First-principles data

Compound  Symmetry  System  Functional  Volume [Å³/atom]  lab value
cubic Sr₂ZrAlO₆  Fm3̄m, cubic  -  HSE12+SOC  12.3  -
monoclinic AlSb₃S₂Se₄  Cm, monoclinic  -  r²SCAN  38.0  -
orthorhombic titanium monosilicide (TiSi)  Cmcm, orthorhombic  -  AM05  14.5  -
rhombohedral Y₂CS  R3m, rhombohedral  -  PET-OMat-S+D3(BJ) (machine-learned potential)  18.6  -
SrMgIn2  Fm-3m  -  vdW-DF-cx  27.7  -
orthorhombic KMoO₂F₃  Imma, orthorhombic  -  r²SCAN  15.9  -
tetragonal HoFeSi₃  I4mm, tetragonal  -  r²SCAN  15.5  -
CsCl-type YAu  -  -  optB86b-vdW  22.8  volume = 22.54 Å³/atom (diffraction)
hexagonal Bi₂Nb₃S₆  P6₃/mcm, hexagonal  -  r2SCAN+rVV10  22.5  -
tetragonal Ti₁₂NiAl₃  P4/mmm, tetragonal  -  r²SCAN  16.2  -
Na2Ag2Br3I  C2  -  r²SCAN  34.1  -
orthorhombic MoIr₂Co  Cmcm, orthorhombic  +1.5% (001) biaxial strain  PET-OMAD-S (machine-learned potential)  13.5  -